Within B3LYP, zinc chromite (space group Fd-3m) is found to have a local spin moment on Cr of 2.46 μ_B.
Measurements on HgCr2Se4 (Fd-3m) find an ordered moment of 3 μB (for Cr, 2 K, saturation magnetization per Cr ion). Within rVV10, HgCr2Se4 (space group Fd-3m) is found to have a local spin moment on Cr of 2.82 μ_B.